## BaSrRh2N2 [P-4m2, No. 115]
r²SCAN results
mean interband ε2 from 800 to 2500 nm: 9.4

## high-temperature clinoenstatite (MgSiO3) [C2/c, No. 15]
r²SCAN results
energy above hull: 7 meV/atom
cohesive energy: 6.04 eV/atom
density: 3.10 g/cm³
expt.: MgSiO3 (orthoenstatite, Pbca): density 3.204 g/cm³ (calculated from X-ray cell)

## TiZrWN3 [P-6, No. 174]
GGA-PBEsol results
lowest optical phonon at the zone centre (negative if imaginary): 209.6 cm⁻¹
resistivity from phonons at 300 K (in the basal plane): 31.34 μΩ cm
resistivity from phonons at 300 K (along c): 44.39 μΩ cm
electron-phonon coupling constant λ: 0.368
electrons' mean free path at 300 K: 4.782 nm

## FeCuZn6 [P4/mmm, No. 123]
r2SCAN+rVV10 results
remark: not the ground state
volume: 13 Å³/atom

## double perovskite Ba2EuSbO6, on the r2SCAN+D4 structure
HSE results
remark: on the structure from r²SCAN+D4, of the electrons alone, at long wavelengths
refractive index: 1.97
birefringence: 0.000

## BeO(11-20)/Ag2O(110) interface
r2SCAN+rVV10 results
work of separation: 0.872 J/m²
shortest distance across: 1.64 Å
interface dipole: 0.621 eV

## La2Pd2Ge [Immm, No. 71]
r²SCAN results
resistivity times mean free path along worst axis: 47.0 ×10⁻¹⁶ Ω m²

## Ag2CuAlF6 [C2/m, No. 12]
r²SCAN results
distance to the next valence band: 0.15 eV

## ScGe3N5 [P21, No. 4]
r²SCAN results
density: 4.71 g/cm³
energy above competing phases: 130 meV/atom
cohesive energy: 4.88 eV/atom

## B3P2Sb [P-4m2]
HSE results
formation energy: -0.1 eV/atom

## HfGeTe4 [Cmc21, No. 36]
QSGW results
calculated band gap: 0.8 eV
expt.: optical gap 0.6 eV (assuming an indirect gap, at room temperature, from a Tauc plot of absorption)

## Ti3AlC2 [P63/mmc], at 300 K
r²SCAN results
median speed (heat carriers along the worst direction): 2.5 km/s
median lifetime (heat carriers along the worst direction): 15 ps

## Sr2Ga3Ge [Pmm2, No. 25]
r²SCAN results
shear modulus: 43.2 GPa
Young's modulus: 101 GPa
Poisson ratio: 0.17
density: 5.02 g/cm³
hydrostatic bulk modulus: 49.1 GPa
universal anisotropy index: 0.40

## ordered Mg0.75Hg0.25Te [P-43m, No. 215], temperature: 300
Boltzmann equation in the hybrid HSE06 results
mean lattice thermal conductivity at 300 K by the Boltzmann equation in HSE06: 3.03 W/(m K)
lattice thermal conductivity in its worst direction at 300 K by the Boltzmann equation in HSE06: 3.03 W/(m K)
ratio of the best direction's lattice thermal conductivity to the worst's at 300 K by the Boltzmann equation in HSE06: 1.00
mean width of the phonons, as a share of their frequency, at 300 K by the Boltzmann equation in HSE06: 1.58 %
share of the lattice thermal conductivity that is tunnelling between modes at 300 K by the Boltzmann equation in HSE06: 2.87 %

## LiCrP2O7 [C2]
r2SCAN+U results
hole mass (at 22° from [101]): 6.6 m_e
hole mass (along b): 9.7 m_e

## Pt3Ge2 [Pnma, No. 62]
r²SCAN results
shear modulus: 56 GPa
Young's modulus: 153 GPa

## TaRh2Ga [P4/mmm]
PET-MAD-S 1.6 (machine-learned potential) results
shear modulus (Hill average): 91.90 GPa
Young's modulus (Hill average): 240.0 GPa
elastic constant C11: 339.7 GPa
elastic constant C12: 113.8 GPa
elastic constant C13: 157.7 GPa
elastic constant C33: 313.9 GPa

## glassy O-W (25 at.% W, balance O), Co atom occupying a W site, mean over sites
HSE results
remark: this method missed its lab check; a learned potential made the glass; often inside a band
vertical level above valence band (charge -2 to -3): 3.58 eV
vertical level below conduction band (charge -2 to -3): 0.15 eV

## Ca3Ru4Sn4 [I-43m]
r²SCAN results
quadrupole coupling size (Ru): 42.4 MHz
highest NQR line (Ru): 12.7 MHz
field gradient Vzz (Sn): -20.1 ×10²¹ V/m²
field gradient's asymmetry (Sn): 0.00

## Rh2InAs [P21/c]
r²SCAN results
states at the Fermi level: 0.41 per eV per atom

## Gd2Ti2O7(110)/ScAlO3(100) interface
r2SCAN+rVV10 results
work of separation: 1.48 J/m²
shortest distance across: 1.97 Å
interface dipole: -0.39 eV

## Zn5NiO6 [C2/m, No. 12], +3% shear strain between [100] and [010]
GGA-PBEsol results
remark: without LO-TO splitting
highest zone-center phonon: 500 cm-1

## Cu2RuO5 [C2/m, No. 12]
r2SCAN+U results
electrons per atom (filled shells, Cu 3d): 9.2
band centre from the valence band top (filled shells, Cu 3d): -4.08 eV
electrons per atom (filled shells, Ru 4d): 5.5
band centre from the valence band top (filled shells, Ru 4d): -5.77 eV
electrons per atom (filled shells, O 2p): 4.9
band centre from the valence band top (filled shells, O 2p): -4.28 eV

## Ba3SeS2 [P-3m1], holes
r2SCAN + spin-orbit coupling results
Seebeck coefficient at 300 K (doping 1e+18 per cm³): 552 μV/K
Seebeck coefficient at 300 K (doping 1e+19 per cm³): 359 μV/K
Seebeck coefficient at 300 K (doping 1e+20 per cm³): 192 μV/K
Seebeck coefficient at 300 K (doping 1e+21 per cm³): 97 μV/K

## Ba2Au4In3Bi [P-4m2, No. 115]
r²SCAN results
electrons per atom (filled shells, In 5p): 2.4
band centre from the Fermi level (filled shells, In 5p): -2.75 eV
electrons per atom (filled shells, Bi 6s): 1.9
band centre from the Fermi level (filled shells, Bi 6s): -10.97 eV
electrons per atom (filled shells, Bi 6p): 3.7
band centre from the Fermi level (filled shells, Bi 6p): -2.89 eV

## Sn2P2S6 [R-3], electrons
HSE06 + spin-orbit coupling results
highest power factor over relaxation time (300 K): 20 ×10¹⁰ W/(m K² s)
highest power factor over relaxation time (600 K): 42 ×10¹⁰ W/(m K² s)
highest power factor over relaxation time (900 K): 57 ×10¹⁰ W/(m K² s)

## Ru3RhGa4 [Pmmm, No. 47]
r²SCAN results
shear modulus: 101 GPa
Young's modulus: 264 GPa
Poisson ratio: 0.30
density: 10.6 g/cm³
hydrostatic bulk modulus: 223 GPa
universal anisotropy index: 0.10

## La6Sn2NF [Fm-3m, No. 225]
r2SCAN+rVV10 results
plasma frequency: 4.21 eV
rms Fermi velocity: 4.44 ×10⁵ m/s
resistivity times mean free path: 12.8 ×10⁻¹⁶ Ω m²

## TaNiAs [Pnma, No. 62], holes
r2SCAN + spin-orbit coupling results
remark: The undoped crystal's own electrons and holes change the coefficient by 10 μV/K or more up to 10²¹ per cm³ at 300 K, up to 10²¹ at 600 K and up to 10²¹ at 900 K, and the second set's often at heavier doping and lower temperature too. Those values hang on the overlap, and on giving electrons and holes the same relaxation time. r2SCAN can close a real gap. HSE06 gives these bands no gap
Seebeck coefficient at 300 K (doping 1e+18 per cm³): 32 μV/K
Seebeck coefficient at 300 K (doping 1e+19 per cm³): 33 μV/K
Seebeck coefficient at 300 K (doping 1e+20 per cm³): 43 μV/K
Seebeck coefficient at 300 K (doping 1e+21 per cm³): 45 μV/K

## ordered Ta0.5Nb0.5S2 [Pm, No. 6]
r2SCAN+rVV10 results
shear modulus: 31.8 GPa
Young's modulus: 79.3 GPa
Poisson ratio: 0.25
density: 5.64 g/cm³
hydrostatic bulk modulus: 37.2 GPa
universal anisotropy index: 6.0

## CaLaSb [I4/mmm, No. 139]
r2SCAN+rVV10 results
remark: metallic, and in good metals electrons carry most of the heat
bulk over shear modulus: 1.55
longitudinal sound speed: 4.26 km/s
transverse sound speed: 2.51 km/s
mean sound speed: 2.78 km/s
Debye temperature: 261 K
minimum lattice thermal conductivity: 0.51 W/(m K)

## AgSnCrSe3 [Cmcm, No. 63], (010) slab, 14.4 Å film
HSEsol results
largest spin moment on one atom: 3.144 μB